First-principles data

PBEsol+DMFT run on A15 PtMo3 finished: electronic heat capacity coefficient γ = 10.768 mJ/(mol K²)
r2SCAN run on Pt2TaTi5 in P-4m2 finished: energy above hull = 0.0 meV/atom, cohesive energy = 6.01 eV/atom, states at Fermi level = 0.72 per eV per atom, unenhanced Sommerfeld coefficient = 13.52 mJ/(mol K²), density = 10.44 g/cm³, formation energy with spin-orbit coupling = -0.680 eV/atom
PBEsol+DMFT run on delafossite CoPdO2 in R-3m, uniaxial [0001] strain of +1.5%, laterally clamped finished: electronic heat capacity coefficient γ = 1.560 mJ/(mol K²); vs lab value: unstrained CoPdO2 (R-3m): Sommerfeld coefficient 1.28 mJ/(mol K²)
r²SCAN+rVV10 run on Sn3IrS8 in C2/m finished: vibrational entropy (50 K) = 37 J/(mol K), vibrational entropy (100 K) = 104 J/(mol K), vibrational entropy (200 K) = 241 J/(mol K), vibrational entropy (298 K) = 343 J/(mol K), vibrational entropy (600 K) = 540 J/(mol K), vibrational entropy (1000 K) = 691 J/(mol K)
r2SCAN run on Ga2PdZr2 in P4/mbm finished: energy above hull = 12 meV/atom, cohesive energy = 5.00 eV/atom, states at Fermi level = 0.42 per eV per atom, unenhanced Sommerfeld coefficient = 5.00 mJ/(mol K²), density = 7.91 g/cm³
r2SCAN run on V3B2 in P4/mbm finished: energy above hull = 0.0 meV/atom, cohesive energy = 6.08 eV/atom, states at Fermi level = 0.31 per eV per atom, unenhanced Sommerfeld coefficient = 3.65 mJ/(mol K²), density = 5.93 g/cm³; vs lab value: density 5.83 g/cm³ (X-ray)
r2SCAN run on SnZn3Ag4Sr2 in P-4m2 finished: energy above hull = 82 meV/atom, cohesive energy = 2.52 eV/atom, states at Fermi level = 0.44 per eV per atom, unenhanced Sommerfeld coefficient = 10.3 mJ/(mol K²), density = 6.80 g/cm³, formation energy with spin-orbit coupling = -0.242 eV/atom
r2SCAN run on NbMnNi in Amm2 finished: energy above hull = 58 meV/atom, cohesive energy = 4.91 eV/atom, states at Fermi level = 0.90 per eV per atom, unenhanced Sommerfeld coefficient = 6.33 mJ/(mol K²), density = 8.42 g/cm³
r2SCAN run on Co5Sc12Te in Immm finished: energy above hull = 4 meV/atom, cohesive energy = 4.44 eV/atom, states at Fermi level = 0.43 per eV per atom, unenhanced Sommerfeld coefficient = 18.4 mJ/(mol K²), density = 4.54 g/cm³, formation energy with spin-orbit coupling = -0.315 eV/atom
r2SCAN run on In4AuNi in P4/mmm finished: mean linear thermal expansion coefficient at 300 K = 15.31 10⁻⁶/K, mean Grüneisen parameter at 300 K = 2.055, heat capacity at constant pressure at 300 K = 151.26 J/(mol K), entropy at 298.15 K = 255.96 J/(mol K)
PBEsol+DMFT run on TiZrSi2 in Pmn21 finished: electronic heat capacity coefficient γ = 2.800 mJ/(mol K²)
r²SCAN+rVV10 run on Ag3SbTe3 in R-3 finished: isochoric heat capacity (50 K) = 108.5 J/(mol K), isochoric heat capacity (100 K) = 151.9 J/(mol K), isochoric heat capacity (200 K) = 168.0 J/(mol K), isochoric heat capacity (298 K) = 171.5 J/(mol K), isochoric heat capacity (600 K) = 173.6 J/(mol K), isochoric heat capacity (1000 K) = 174.3 J/(mol K)
r2SCAN run on cubic antiperovskite Ca3NBi finished: mean linear thermal expansion coefficient at 300 K = 12.77 10⁻⁶/K, mean Grüneisen parameter at 300 K = 1.412, heat capacity at constant pressure at 300 K = 115.75 J/(mol K), entropy at 298.15 K = 157.65 J/(mol K)
r2SCAN run on AuTaTiC in R3m finished: energy above hull = 101 meV/atom, cohesive energy = 6.54 eV/atom, states at Fermi level = 0.25 per eV per atom, unenhanced Sommerfeld coefficient = 2.36 mJ/(mol K²), density = 12.69 g/cm³, formation energy with spin-orbit coupling = -0.629 eV/atom
r2SCAN run on ZrNiSi2 in Immm finished: energy above hull = 43 meV/atom, cohesive energy = 5.66 eV/atom, states at Fermi level = 0.28 per eV per atom, unenhanced Sommerfeld coefficient = 2.68 mJ/(mol K²), density = 5.83 g/cm³
r²SCAN+rVV10 run on BiHgAs in P3m1 finished: energy above hull = 84 meV/atom, cohesive energy = 2.06 eV/atom, states at Fermi level = 0.27 per eV per atom, unenhanced Sommerfeld coefficient = 1.89 mJ/(mol K²), density = 9.79 g/cm³, formation energy with spin-orbit coupling = 0.086 eV/atom